Calculated properties

Q: What does r2SCAN give for Pr2TcO5 (space group I4/m)?
A: The heat of formation is -2.9 eV per atom.

Q: What does r2SCAN give for Rb6PaO6 (space group R-3)?
A: The magnitude of C<sub>Q</sub>(O) is 2.19 MHz and the highest O NQR frequency is 0.653 MHz.

Task: estimate the r2SCAN result for CaSr<sub>2</sub>Ba<sub>2</sub> (space group Immm).
Answer: Bader volume averaged over Ba sites 54.9 Å^3, Bader volume averaged over Sr sites 56.4 Å^3 and Bader volume averaged over Ca sites 61.5 Å^3

Experiment gives Nb3Si (Pm-3n) a band gap of 0 eV (a metal, no gap).
Q: What does PBEsol+DMFT give for A15 Nb3Si (space group Pm-3n)?
A: The calculated E<sub>gap</sub> is 0.0 eV.

Task: estimate the r2SCAN+rVV10 result for La<sub>6</sub>AsP<sub>2</sub>Te<sub>3</sub> (space group C2/m).
Answer: elastic modulus c<sub>11</sub> 152 GPa, elastic modulus c<sub>12</sub> 22.5 GPa, elastic modulus c<sub>13</sub> 29.3 GPa, elastic modulus c<sub>22</sub> 116 GPa, elastic modulus c<sub>23</sub> 64.3 GPa and elastic modulus c<sub>33</sub> 109 GPa

Task: estimate the a dielectric-dependent hybrid + SOC result for the junction between KTaO<sub>3</sub> and SrHfO<sub>3</sub> on SrHfO<sub>3</sub>(001).
Answer: ΔE<sub>v</sub> (KTaO<sub>3</sub> relative to SrHfO<sub>3</sub>) 0.513 eV, calculated band gap of KTaO<sub>3</sub> 3.568 eV and calculated band gap of SrHfO<sub>3</sub> 6.437 eV

Task: estimate the r2SCAN result for Rh<sub>3</sub>Mn<sub>2</sub>La (space group P6/mmm).
Answer: cell volume per atom 18 A^3/atom

Q: What does r2SCAN+rVV10 give for NbLiRbCl<sub>6</sub> (space group P-31c)?
A: The m*<sub>DOS</sub> (electrons) is 11 mₑ, the electron effective density of states (Nc) at room temperature is 9.1e+20 per cm³, the E(next same-spin CB) − E(lowest CB) is 0.00 eV, the energy separation to the opposite-spin conduction band minimum is 0.44 eV, the hole effective mass is 20 mₑ and the valence band DOS mass is 13 mₑ.

Q: What does r2SCAN give for AlRhTiMg (space group F-43m)?
A: The Fröhlich coupling constant α for electrons is 0.533, the conduction-band polaron binding energy is 16 meV, the electron polaron effective mass is 1.5 mₑ, the Frohlich coupling strength for holes is 0.514, the hole polaron binding energy is 16 meV and the m* (hole polaron) is 1.5 mₑ.

Task: estimate the r2SCAN+rVV10 result for C<sub>11</sub>H<sub>14</sub>N<sub>4</sub>O<sub>2</sub> (space group P1).
Answer: heat of formation -0.1 eV per atom

Task: estimate the r2SCAN + SOC result for Au<sub>9</sub>PdMn<sub>2</sub> (space group P4/mmm).
Answer: local orbital moment on Pd for spin quantisation along the c axis 0.010 Bohr magnetons and orbital magnetic moment of palladium with spins along the a axis 0.012 Bohr magnetons

Q: What does r2SCAN give for LaScPd2 (space group P4/mmm)?
A: The bare intraband plasma frequency ħω_p is 5.28 eV, the minimum unscreened plasma energy over polarizations is 4.68 eV, the lowest plasmon frequency is 10.74 eV, the −ε′/ε″ (633 nm) is 0.27, the solar absorptance at zero transmittance is 42 % and the light transmittance τ<sub>v</sub> of a 10 nm layer is 32 %.

Task: estimate the r2SCAN+U result for AgMnO2 (space group C2/m) (remark: without LO-TO splitting).
Answer: highest phonon wavenumber at q = 0 (without LO–TO splitting) 635 cm⁻¹

Q: What does HSE06 give for the H interstitial at the interface between Si<sub>0.5</sub>Ge<sub>0.5</sub> and the Si(001) substrate (1.69×10¹⁴ per cm²) (remark: the alloy is an ordered stand-in)?
A: The interface segregation energy E<sub>seg</sub> with respect to bulk Si is 0.00 eV, the bulk-to-interface segregation energy ΔE<sub>seg</sub> (Si<sub>0.5</sub>Ge<sub>0.5</sub> bulk reference) is -0.10 eV and the solute partitioning energy from silicon into Si<sub>0.5</sub>Ge<sub>0.5</sub> is 0.10 eV.

Q: What does r2SCAN give for Hf<sub>4</sub>NSe<sub>5</sub> (space group C2/m) (remark: metallic, and in good metals electrons carry most of the heat)?
A: The Pugh's ratio B/G is 1.33, the longitudinal wave velocity is 3.94 km s⁻¹, the transverse elastic wave velocity v<sub>t</sub> is 2.42 km s⁻¹, the average sound velocity is 2.67 km s⁻¹, the Debye temperature is 290 K and the glass limit of κ<sub>lat</sub> is 0.65 W/(m·K).

Task: estimate the r2SCAN and r2SCAN+rVV10 result for In<sub>2</sub>MgTe<sub>4</sub> (space group P-42m) (remark: signs depend on the cell's orientation).
Answer: electrooptic constant r<sub>41</sub> -5.46 pm/V and electrooptic constant r<sub>63</sub> -4.61 pm/V

Q: What does HSE06 give for MnK<sub>2</sub>H<sub>4</sub> (space group Pnma)?
A: The calculated E<sub>gap</sub> is 4.1 eV.

Task: estimate the HISS result for ZnRu<sub>6</sub>Si (space group P4/mmm) (on the lattice of Fe6ZnSi).
Answer: lowest optical-branch frequency at the BZ center (negative for an imaginary mode) -69.38 cm⁻¹

Q: What does a learned potential give for Si–Y–O–N glass (25.7 at.% Si, 12.7 at.% Y, 43.7 at.% O and 17.9 at.% N)?
A: The ρ<sub>mass</sub> is 3.556 g/cm³, the atomic density is 76.468 atoms/nm³ and the mean coordination of the cations is 4.838.

Task: estimate the r2SCAN result for WRh5Ga4 (space group P4/mmm).
Answer: electronic DOS at the Fermi energy 0.38 per eV per atom

Task: estimate the r2SCAN+rVV10 result for Tb<sub>2</sub>PrCs<sub>3</sub>S<sub>6</sub> (space group C2/m) (remark: 4f levels left out).
Answer: calculated E<sub>gap</sub> 2.4 eV

Q: What does r2SCAN give for Mg30CdZnO32 (space group P4/mmm) (at 300 K)?
A: The phonon thermal conductivity along the a axis is 22 W/(m·K), the κ<sub>L</sub>,b is 22 W/(m·K) and the κ<sub>L</sub> along c is 20 W/(m·K).

Q: What does PBEsol give for Zr<sub>2</sub>Te (space group Cmcm)?
A: The D(E) averaged from about 0.2 eV below to about 0.2 eV above E<sub>F</sub> is 0.698 states/eV per atom.

Q: What does an optimally tuned hybrid (PBE-based) give for Ca2Al2O5 (space group Ima2)?
A: The calculated direct–fundamental bandgap difference (optimally tuned hybrid functional) is 0.00 eV, the tuned short-range exact-exchange mixing parameter is 32.0 % and the spread of the Wannier function used for tuning is 1.02 Å².